Crystal	Symmetry	Case	Theory	Remark	Result	lab value
Li₂MnNpCl₈	P2/m	-	HSE	-	calculated Eg^dir 2.61 eV	-
aluminum arsenate	I-4	p-type carriers	HSE06 with spin–orbit coupling	The holes are so heavy that they may hop rather than move in bands, which the calculation assumes	maximum S²σ/τ at 300 K 16 ×10¹⁰ W/(m K² s); maximum S²σ/τ at 600 K 14 ×10¹⁰ W/(m K² s); maximum S²σ/τ at 900 K 12 ×10¹⁰ W/(m K² s)	-
In₃Ga₃Sb₅As	P3m1	-	GGA-PBEsol	-	elastic modulus C44 22.29 GPa; νH 0.283; hardness (Vickers, empirical estimate) 3.698 GPa; polycrystalline longitudinal sound velocity 3.796 km/s; S-wave velocity of the polycrystalline material 2.089 km/s; Debye temperature from elastic constants 221.8 K	-
C₇H₁₇EuO₁₁	P-1	-	r2SCAN+rVV10	-	net magnetization 0.17 μB per atom	-
KLi₆BiO₆	R-3m	absolute temperature 600 K	r²SCAN	-	cubic anharmonic force as a percentage of the harmonic force at classical thermal displacements 29; four-phonon scattering as a percentage of all scattering of heat-carrying phonons 18; percentage of κ_lat carried by phonon coherences 19	-
monoclinic Ta₂O₅(110)/tetragonal Ga₂Te₅(100) junction	-	-	r2SCAN+rVV10	-	separation work 0.36 J m-2; minimum atom–atom distance between film and substrate 3.00 Å; interfacial dipole shift 1.03 eV	-
CrSi2-type vanadium digermanide	-	-	r²SCAN	-	elastic constant C11 283 GPa; elastic constant C12 58.6 GPa; elastic constant C13 69.5 GPa; elastic constant C33 347 GPa; elastic constant C44 111 GPa	-
Hg₂Zn₆S₅Se₃	R3m	neutral sulfur vacancy (site 2 of 5), 48-atom supercell	M06-HF	-	calculated widest gap in the density of states around EF 5.948 eV; calculated energy of the lowest unoccupied state relative to the highest occupied state 5.948 eV	-
barium diselenide	I4/mmm	-	HSE	-	calculated Eg^dir 2.07 eV; bandgap calculated with spin–orbit coupling (SOC) 1.88 eV	-
dicalcium aluminate	Ima2	free carriers (electrons)	HSE06 with spin–orbit coupling	-	Seebeck coefficient S at T = 600 K and doping concentration 1e+18 cm⁻³ -487 μV/K; Seebeck coefficient S at T = 600 K and doping concentration 1e+19 cm⁻³ -292 μV/K; Seebeck coefficient S at T = 600 K and doping concentration 1e+20 cm⁻³ -120 μV/K	-
zinc sulfide	P3m1	biaxially strained by -2.4% in the (11-20) plane	MVS	-	calculated lowest direct bandgap 3.403 eV	unstrained ZnS (sphalerite, F-43m): band gap 3.6 eV
BaAgAl₂Sn	I4mm	-	r²SCAN	-	average Bader charge of Ba 1.23 e; average Bader charge of Ag -1.52 e; average Bader charge of Al 0.85 e; average Bader charge of Sn -1.40 e	-
BaZnCr₂O₈	R-3	-	r2SCAN shifted to the HSE06 gap	-	long-wavelength index of refraction 2.14; electronic part of the relative permittivity (εel) 4.57; index of refraction at 589 nm 2.22; birefringence Δn at long wavelengths 0.060; birefringence at 589 nm 0.069; Abbe's number 18	-
RbKSnSi₃As₆	C2/c	-	r²SCAN	-	calculated density 3.95 g/cm³; decomposition energy ΔEd (compound minus competing phases) 26 meV atom⁻¹; crystal binding energy relative to isolated atoms 3.33 eV atom⁻¹	-
Cs2Ba2(CO3)3	I213	-	r²SCAN	signs depend on the cell's orientation	ionic contribution to the clamped EO tensor element r41 -0.36 pm/V	-
PtCr₂O₈	C2/m	-	r2SCAN+rVV10	-	calculated energy band gap of an isolated layer 1.12 eV; calculated Eg,dir (monolayer) 1.45 eV; calculated Eg (monolayer, with SOC) 1.12 eV	-
Zn₂Cd₂SSe₂Te	Cm	-	optB88-vdW	doubtful: it includes the strain energy of another functional's geometry	ΔEf -0.61 eV atom⁻¹	-
Fe₂AlB₂ MAB phase	-	↑↑ spin arrangement	r²SCAN	-	net magnetization 0.60 μB per atom	Fe2AlB2 (Cmmm): saturation moment per atom 0.48 μB (2 K, saturation magnetisation)
Zr₃AlC	Cmcm	-	isotropic Eliashberg theory in r2SCAN	-	isotropic Eliashberg Tc 0.5 K	-
RuGa₃	P4₂/mnm	absolute temperature 300 K	r²SCAN	-	κL ∥ a (within one 100 nm grain) 3.6 W/mK; grain-interior phonon thermal conductivity parallel to b at 100 nm grain size 3.6 W/mK; c-axis κph within one 100 nm crystallite 3.5 W/mK	-
Ti₅Sn₃P	P6₃/mcm	-	r²SCAN	-	average volume per atom 17.8 Å^3/atom	-
YMnF5	C2/c	-	r2SCAN+U	-	formation energy relative to the convex hull 70 meV atom⁻¹; calculated density 3.65 g/cm³	-
Li₂BeGeS₄	I-4	temperature: 300	r²SCAN	-	κL along c at 300 K (r2SCAN-BTE) 17.02 W/mK	-
beta-lithium phosphate	Pmn2₁	oxygen vacancy, Wyckoff position 2a at (0, 0.82, 0.83), chemical potentials most favourable to the defect	r2SCAN with HSE06 band edges	further charges may be stable	energy of defect formation with the Fermi level at the gap centre 1.02 eV	-
Zr₄Sb₂O₁₁	Cc	NSP calculation	r²SCAN	-	calculated density 5.92 g/cm³; crystal binding energy relative to isolated atoms 6.49 eV atom⁻¹	-
CaPtSn	Pnma	-	r²SCAN	-	percentage lattice strain Δa/a at 1% volume dilatation 0.49; percent change in lattice parameter b per 1% change in volume 0.31; percentage lattice strain Δc/c at 1% volume dilatation 0.20	-
ZnBeGe₂N₄	I-4	-	r²SCAN	signs depend on the cell's orientation	ionic contribution to the clamped EO tensor element r41 -0.51 pm/V; ionic contribution to the clamped EO tensor element r63 -0.53 pm/V; ionic contribution to the clamped EO tensor element r13 -0.05 pm/V; ionic contribution to the clamped EO tensor element r51 -0.01 pm/V	-
Mg3HgS4	P-43m	-	r²SCAN	without LO-TO splitting	highest phonon wavenumber at q = 0 (without LO–TO splitting) 345 cm⁻¹	-
BaYBi	I4/mmm	(100)-oriented surface, 9.8 Å thick	GGA-PBEsol	-	vacuum work function 2.88 eV	-
Eu₂BiSb₂	Immm	-	r²SCAN	doubtful: it includes the strain energy of another functional's geometry	ΔEf -0.94 eV atom⁻¹	-
SbPSe3	Pnma	-	r2SCAN+rVV10 shifted to the HSE06 gap	-	a-axis refractive index at 589 nm 4.69; b-axis refractive index at 589 nm 5.89; n (E ∥ c, λ = 589 nm) 4.70	-
LiPt₄Cu₇	P2/m	(21-2)-oriented surface	r²SCAN	on (21−2), O next to Cu and Li, H to Pt	kinetic barrier to dissociative adsorption of H₂O gas with the r2SCAN meta-GGA 0.02 eV; ΔE‡_diss(H₂O*, r²SCAN) 0.66 eV; r2SCAN transition-state energy for H₂O dissociation 0.02 eV	-